DFT results

Formula & Space group & Case & Functional & Result & measured \\
\hline
tantalum dioxide & I4$_{1}$/a & n-type carriers & HSE06 + spin-orbit coupling & maximum S²σ/τ at 300 K 16 ×10¹⁰ W/(m K² s); maximum S²σ/τ at 600 K 34 ×10¹⁰ W/(m K² s); maximum S²σ/τ at 900 K 41 ×10¹⁰ W/(m K² s) & - \\
InBP$_{2}$ & R3m & +1.2% [1$\bar{1}$00] uniaxial strain & DFT-PBEsol & average volume per atom 18.0 A^3/atom & - \\
AgBiP2Se6 & R-3 & on the r2SCAN+rVV10 structure & PBE0 & calculated smallest direct band-gap energy E$_{g}$,dir 2.68 eV & smallest direct gap = 1.67 eV (20 K, micro-thermoreflectance) \\
niobium tungsten boride (Nb$_{4}$WB$_{6}$) & Cmmm & - & DFT-r2SCAN & average DOS within approximately ±0.4 eV of the Fermi level 0.305 states/eV per atom & - \\